Calculated properties

B3LYP run on ScBiS3 (R3c, rhombohedral), (0001) plane strained biaxially by +2%, remaining dimensions unchanged finished: computed bandgap = 2.9 eV
DD-r2SCANH run on ordered Ga0.2Al0.8N (I-4, tetragonal), uniaxial [110] strain of +3% finished: computed bandgap = 5.2 eV
HSE06 run on MgIn2SeS3 (P1, triclinic), uniaxial [100] strain of +1.2% finished: computed bandgap = 2.7 eV
M06-SX run on Cu2Ni2InSb (P-4m2, tetragonal), (2+2) SL finished: computed bandgap = 0.0 eV
HSE06 run on KAgC2N2 (R-3m), -2% uniaxial strain along [1-100] finished: computed bandgap = 4.6 eV
DD-RSH-CAM run on ordered ZnSn0.5Si0.5N2 (I-4, tetragonal), biaxial ε_∥ = +1%, (001) plane finished: computed bandgap = 3.2 eV
HSE06 run on Ca2As2O7 (P-1, triclinic) finished: computed bandgap = 5.5 eV
HSE06 run on ZnTi0.75Ge0.25O3 (R-3), random alloy finished: computed bandgap = 4.8 eV
PBEsol run on TiCo (Pm-3m), -3.6% uniaxial strain along [111] finished: computed bandgap = 0.0 eV; vs experimental value: unstrained TiCo (Pm-3m): band gap 0 eV (a metal, no gap)
r2SCAN0 run on Cu3As (Pm-3m) finished: computed bandgap = 2.4 eV
r2SCAN run on Ni7GeSi2 (I4/mmm, tetragonal) finished: computed bandgap = 0.0 eV
PBEsol+SOC run on SrFe2Se4 (I4/m, tetragonal) finished: computed bandgap = 0.0 eV
HSE06 run on Na2CeP2 (P-3m1) finished: computed bandgap = 1.4 eV
HSE06 run on ordered AlP0.5As0.25Sb0.25 (P3m1, trigonal), using the Ga4P2AsSb cell parameters finished: computed bandgap = 1.1 eV
HSE06 run on Lu2SiO5 (P21/c, monoclinic) finished: computed bandgap = 6.3 eV; vs experimental value: Lu2SiO5 (C2/c): optical gap 6.6 eV (8 K)
HSE06 run on BaLaNO (Pca21, orthorhombic) finished: computed bandgap = 2.0 eV